DFT results

[DFT (r2SCAN)] Ba2YCu3O6F in Pmmm: antiferromagnetic ordering temperature = 230 K, TMF = 385 K, Curie–Weiss temperature = -316 K, spin-wave bandwidth = 424 meV, maximum magnon velocity v_max = 170 km s⁻¹, minimum magnon velocity v_min = 47 km s⁻¹
[r2SCAN+U] Rb3Mn2Cl2F5 in I4/mmm: antiferromagnetic ordering temperature = 36 K, TMF = 72 K, Curie–Weiss temperature = -76 K, spin-wave bandwidth = 7.3 meV, maximum magnon velocity v_max = 3.0 km s⁻¹
[r2SCAN+U] O'3-NaNiO2: antiferromagnetic ordering temperature = 26 K, TMF = 40 K, Curie–Weiss temperature = 6.3 K, spin-wave bandwidth = 35 meV, maximum magnon velocity v_max = 4.9 km s⁻¹, minimum magnon velocity v_min = 2.1 km s⁻¹ [expt.: Néel temperature = 20 K (from a peak in the susceptibility, on a powder), Curie-Weiss temperature = 36 K (from the magnetic susceptibility, on a powder)]
[r2SCAN+U] CoF2 in Fm-3m: antiferromagnetic ordering temperature = 6.5 K, TMF = 17 K, Curie–Weiss temperature = -62 K, spin-wave bandwidth = 4.2 meV, maximum magnon velocity v_max = 1.4 km s⁻¹ [expt.: CoF2 (tetragonal, P42/mnm): Curie-Weiss temperature = -50 K; CoF2 (tetragonal, rutile-related): Néel temperature = 38 K]
[r2SCAN+U] BiCoPaO5 in C2/c: antiferromagnetic ordering temperature = 3.4 K, TMF = 6.7 K, Curie–Weiss temperature = -2.6 K, spin-wave bandwidth = 1.5 meV, maximum magnon velocity v_max = 0.57 km s⁻¹, minimum magnon velocity v_min = 0.18 km s⁻¹
[DFT (r2SCAN)] Cu3Mn2O8 in P-1: antiferromagnetic ordering temperature = 197 K, TMF = 346 K, Curie–Weiss temperature = -255 K, spin-wave bandwidth = 275 meV
[r2SCAN+U+rVV10] CoICl in Pna21: antiferromagnetic ordering temperature = 65 K, TMF = 102 K, Curie–Weiss temperature = -108 K, spin-wave bandwidth = 18 meV, maximum magnon velocity v_max = 6.8 km s⁻¹
[DFT (r2SCAN)] BaLa4Cr4TiO15 in Cmmm: antiferromagnetic ordering temperature = 266 K, TMF = 444 K, Curie–Weiss temperature = -487 K, spin-wave bandwidth = 88 meV, maximum magnon velocity v_max = 29 km s⁻¹, minimum magnon velocity v_min = 16 km s⁻¹
[DFT (r2SCAN)] Li5OsO6 in C2/m: antiferromagnetic ordering temperature = 52 K, TMF = 83 K, Curie–Weiss temperature = 69 K, spin-wave bandwidth = 74 meV, maximum magnon velocity v_max = 7.1 km s⁻¹, minimum magnon velocity v_min = 1.0 km s⁻¹ [expt.: Néel temperature = 40 K, Curie-Weiss temperature = -34 K]
[r2SCAN+U] MgVP2O7 in C2: antiferromagnetic ordering temperature = 5.6 K, TMF = 8.2 K, Curie–Weiss temperature = -2.5 K, spin-wave bandwidth = 1.9 meV, maximum magnon velocity v_max = 0.73 km s⁻¹, minimum magnon velocity v_min = 0.32 km s⁻¹
[r2SCAN+U+rVV10] Cu2MoO4(SeO3) in P21/c: antiferromagnetic ordering temperature = 16 K, TMF = 30 K, Curie–Weiss temperature = -26 K, spin-wave bandwidth = 19 meV, maximum magnon velocity v_max = 9.6 km s⁻¹, minimum magnon velocity v_min = 0.80 km s⁻¹
[DFT (r2SCAN)] Mo2CoRu in I4/mmm: antiferromagnetic ordering temperature = 186 K, TMF = 221 K
[DFT (r2SCAN)] Sc2FeCuC in P4/mmm: antiferromagnetic ordering temperature = 633 K, TMF = 1030 K, maximum magnon velocity v_max = 100 km s⁻¹, minimum magnon velocity v_min = 60 km s⁻¹